Calculations on PtPd₂ (space group #139) with r2SCAN meta-GGA yield an average volume per atom of 15.1 Å3/atom.
Calculations on PbSnSr₈O₁₂ (space group #148) with r2SCAN meta-GGA yield an average volume per atom of 15.8 Å3/atom.
Calculations on C₂₀H₂₄CuN₁₈O₈ (space group #2) with r2SCAN+rVV10 yield an average volume per atom of 9.6 Å3/atom.
Calculations on B2 InRh ((110) biaxial strain, ε = +0.8%) with PET-OMat-S (machine-learned potential) yield an average volume per atom of 17.1 Å3/atom. In the lab, unstrained InRh (Pm-3m) shows a volume of 16.32 Å³/atom (diffraction).